Crystal, Symmetry, Method, Theoretical electronic band gap [eV], observed
Ba2Ca(O2)3, "C2/c, monoclinic", HSE06 hybrid DFT, 3.9, -
MgBeS2, I-42d, HSE06 hybrid DFT, 4.2, -
2H-tungsten sulfoselenide, "P63mc, hexagonal", HSE06 hybrid DFT, 1.5, "WSeS (P3m1): optical gap 1.9 eV (film, 1 layer, 0 K, photoluminescence)"
Ra2N2Br, "C2/c, monoclinic", HSE06 hybrid DFT, 0.0, -